[r2SCAN meta-GGA] BiCo5Ti [P3, no. 143] (remark: the magnetic order is undecided): net spin moment = 1.1 Bohr magnetons per atom
[r2SCAN+rVV10] AuSbSr [P63/mmc, no. 194]: net spin moment = 0.0 Bohr magnetons per atom
[r2SCAN meta-GGA] CsBO2 [R-3c]: net spin moment = 0.0 Bohr magnetons per atom
[r2SCAN+rVV10] GeSc2Se [R-3m, no. 166]: net spin moment = 0.0 Bohr magnetons per atom
[r2SCAN meta-GGA] MnRu2Ti [P4/mmm, no. 123]: net spin moment = 0.8 Bohr magnetons per atom
[DFT (PBEsol)] CrPt3 [I4/mmm], spins up-up-down-down: net spin moment = 0.0 Bohr magnetons per atom [measured: CrPt3 (Pm-3m): net moment = 0.63 μB/atom (from the magnetisation, on an annealed alloy)]
[DFT (PBEsol)] FeO6PbTe [P-31m, no. 162]: net spin moment = 0.2 Bohr magnetons per atom
[r2SCAN meta-GGA] Co2Ru5 [Cmcm] (remark: the magnetic order is undecided): net spin moment = 0.6 Bohr magnetons per atom
[r2SCAN+rVV10] Bi2CrS4 [Pnma, no. 62] (remark: the magnetic order is undecided): net spin moment = 0.4 Bohr magnetons per atom
[r2SCAN+D4] orthorhombic FeLuO3 [Pnma, no. 62] (remark: in its own antiferromagnetic order): net spin moment = 0.0 Bohr magnetons per atom [measured: saturation moment per atom = 0.0108 μB (orthoferrite, in a saturating field, weak ferromagnetic moment of canted antiferromagnet)]
[r2SCAN meta-GGA] Cs2Mg2O12PtSb2Ti [P2, no. 3]: net spin moment = 0.0 Bohr magnetons per atom
[r2SCAN+U] F2Mn2O [P1, no. 1]: net spin moment = 0.0 Bohr magnetons per atom